Computed values

Al4GeSb2Se (I-42m)
functional: PBE0
calculated smallest direct gap: 1.969 eV

titanium(IV) oxide(B) (C2/m, no. 12), +0.5% strain applied along the [001] axis
functional: DFT-r2SCAN
calculated smallest direct gap: 3.400 eV
experiment: unstrained TiO2 (anatase, I41/amd): smallest direct gap = 3.98 eV (experiment quoted from earlier work)

calcium wolframate (CaWO4) (I4_1/a, no. 88), -3% strain applied along the [001] axis
functional: DFT-PBEsol
calculated smallest direct gap: 4.081 eV

theta-Al2O3 (C2/m), +3.6% uniaxial strain along [100]
functional: BEEF-vdW
calculated smallest direct gap: 4.755 eV
experiment: unstrained Al2O3 (α (corundum), R-3c): band gap = 9.0 eV (approximate value)